Crystal  Symmetry  Case  Theory  Remark  Result  experimental value
NiWO₄(120)/FeP₂(010) stack  -  -  r2SCAN+rVV10  -  work of separation W_sep 0.77 J/m²; smallest cross-interface atomic separation 1.59 Å; dipole-induced potential shift at the interface -0.15 eV  -
intermetallic Nb₂FeCo  C2/m  -  r²SCAN  -  magnetic moment 0.30 μB per atom  -
NaSi₂O₄(OH)·H₂O  Fdd2  -  r²SCAN  -  n_a 1.499; refractive index for light polarized along the b axis 1.524; refractive index for polarisation parallel to the c-axis 1.513  refractive index 1.507 (grumantite, at 589 nm, middle principal value), refractive index 1.523 (grumantite, at 589 nm, greatest principal value)
HgIn₄Se₃ (mercury indium selenide)  Pmn2₁  -  r2SCAN+rVV10  -  centre of gravity of the occupied Se 4p states with respect to the Fermi energy -3.47 eV  -
A-site-ordered BaLaMn₂O₆  -  (001) facet, outermost layer Mn, subsurface 2 O and, on the other side, outermost layer BaO, subsurface Mn  r²SCAN  -  mean specific surface energy 1.05 J/m²; average isotropic surface stress (positive = tensile) 2.6 N/m  -
orthorhombic CuGeO₃  Pmma  (001) in-plane biaxial strain of +1%, no out-of-plane cell relaxation  HSE06+D3(BJ)  not the ground state  computed E_gap 3.39 eV  unstrained CuGeO3 (orthorhombic chain germanate, Pmma): band gap 3.5 eV (optical absorption)
DyI3  C2/m  -  r2SCAN+rVV10 shifted to the HSE06 gap  4f levels left out  direct optical absorption onset E_onset at 1 μm⁻¹ 3.96 eV; computed absorption onset relative to the band gap 0.43 eV; direct optical absorption onset E_onset at 10 μm⁻¹ 4.14 eV; direct-transition absorption coefficient α(589 nm) 0.00 per μm; ideal solar cell efficiency for a 0.5 μm thick absorber with direct absorption only 0.1 %  -
Hf₂ZrIrAg₂Al₃  Amm2  -  r²SCAN  -  unsigned quadrupole coupling constant (QCC) of Zr 17.5 MHz; highest nuclear quadrupole resonance frequency of zirconium 5.24 MHz; electric field gradient V_zz at Ag -7.12 ×10²¹ V/m²; silver electric field gradient (EFG) asymmetry parameter 0.24  -
double perovskite Cs₂NaScF₆  -  holes  HSE06+SOC  The holes are so heavy that they may hop rather than move in bands, which the calculation assumes  maximum PF/τ at 300 K 17 ×10¹⁰ W/(m K² s); maximum PF/τ at 600 K 21 ×10¹⁰ W/(m K² s); maximum PF/τ at 900 K 21 ×10¹⁰ W/(m K² s)  -
Hf2TiS6  P-3m1  +2% biaxial strain in the (0001) plane  LDA  -  softest optical mode frequency at q = 0 (negative if unstable) -64.30 cm⁻¹  -
Cr₂O(PO₄)  C2/c  -  r2SCAN+U  -  ratio of bulk modulus to shear modulus 2.02; longitudinal elastic wave velocity (v_l) 8.22 km s⁻¹; transverse sound velocity 4.49 km s⁻¹; average elastic wave velocity v_m 5.00 km s⁻¹; T_D 666 K; minimum lattice contribution to the thermal conductivity 1.9 W m-1 K-1  -
Ni₂ZnGe (nickel zinc germanide)  Fm3̄m  -  r²SCAN  -  rate of change of the top mode's frequency with pressure 2.9 cm-1/GPa; Grüneisen parameter γ_i of the highest-wavenumber mode 2.37; γ_min for phonon modes with ω ≥ 50 cm-1 2.19; modulus of volume elasticity 177 GPa  -
ZrMn₄Ge₆ (zirconium manganese germanide)  Fmm2  -  r²SCAN  -  Ge 4p PDOS per atom integrated over occupied states 2.8; centre of gravity of the occupied Ge 4p states with respect to the Fermi energy -3.60 eV  -
LuMoO₃ (lutetium molybdenum oxide)  P2₁/c  -  r²SCAN  -  V/N 11.9 A^3/atom  -
wakefieldite (YVO₄)  -  vanadium antisite on the yttrium site  HSE  -  photoluminescence linewidth at 300 K for recombination of a conduction-band electron with the defect in charge state +1 0.69 eV  -
La₄Ag₂S (lanthanum silver sulfide)  C2/m  -  r²SCAN  -  volume magnetization μ_0M 0.019 T; spin polarization at E_F -14 %  -
PbHg3CdZn4Sn3O16  P1  (001) surface  r²SCAN  -  γ_surf 0.76 J/m²  -
NaFe₃(SO₄)₂(OH)₆  C2  -  r2SCAN+U  -  closest H–O contact distance 0.97 Å; closest S–O contact distance 1.47 Å; closest Fe–O contact distance 1.99 Å; closest Na–O contact distance 2.63 Å  -
wurtzite-stannite Cu₂ZnGeS₄  Pmn2₁  copper antisite on the zinc site (CuZn)  r2SCAN with HSE06 band edges  -  ε(0/-1) − E_v 0.11 eV; E_c − ε(0/-1) 1.66 eV  -
Cs₂NaGdH₆ (cesium sodium gadolinium hydride)  Fm3̄m  -  r2SCAN+rVV10  the magnetic order is undecided  magnetic moment 0.00 μB per atom  -
IrPt3Zn4  P4/mmm  -  r²SCAN  -  shear modulus G 66.8 GPa; Young's modulus (Y) 181 GPa; Poisson's ratio 0.35; calculated density 15.4 g/cm3; B 201 GPa; universal anisotropy index A^U 1.7  -
Ba3Sr2Ca  Cmmm  -  r²SCAN  -  unscreened plasma frequency 1.49 eV; Fermi velocity v_F (rms) 2.22 ×10⁵ m/s; smallest principal plasma frequency 1.39 eV; largest principal plasma frequency 1.66 eV  -
SnSi₂Ge₃  Cm  -  PET-OMAD-S (machine-learned potential)  -  softest optical mode frequency at q = 0 (negative if unstable) 63.65 cm⁻¹  -
Ra₄Te₃Se  Cmmm  -  r2SCAN+rVV10  -  energy above the hull (EAH) 14 meV/atom; cohesive energy per atom 4.16 eV/atom; calculated density 6.30 g/cm3; heat of formation with spin-orbit effects included -2.041 eV/atom  -
Ag7RhF12  R-3  -  r²SCAN  -  m(Rh) 0.23 μB  -
NbV₂S (niobium vanadium sulfide)  Cmcm  -  r²SCAN  metallic, and in good metals electrons carry most of the heat  ratio of bulk modulus to shear modulus 2.15; longitudinal elastic wave velocity (v_l) 7.09 km s⁻¹; transverse sound velocity 3.80 km s⁻¹; average elastic wave velocity v_m 4.24 km s⁻¹; T_D 529 K; minimum lattice contribution to the thermal conductivity 1.4 W m-1 K-1  -
HgTe  P42/mnm  +1.5% biaxial strain in the (001) plane  Stillinger-Weber (force field)  -  softest optical mode frequency at q = 0 (negative if unstable) 18.12 cm⁻¹  -
TlYO₃ (thallium yttrium oxide)  R3̄  -  r2SCAN shifted to the HSE06 gap  -  refractive index n (λ → ∞) 2.13; ε_∞ 4.55; 589 nm refractive index 2.22; birefringence Δn at long wavelengths 0.081; optical birefringence at 589 nm 0.084; Abbe number V_d 16  -
Cd2OS  P3m1  -  r²SCAN  -  DOS at the Fermi level 0.010 per eV per atom  -
BaFeN2  Cmce  -  HSE  -  computed E_gap 1.45 eV  -
galaxite (MnAl₂O₄)  -  -  r2SCAN+U, Reuss's bound at 300 K  -  r2SCAN+U Reuss bulk modulus B_R at 300 K 193.4 GPa  bulk modulus 200 GPa (single crystal, Brillouin scattering)
Ta2Pd  Fmmm  -  r²SCAN  -  CIE L* 82; redness (a*) -1; CIELAB b* 4; C* 4  -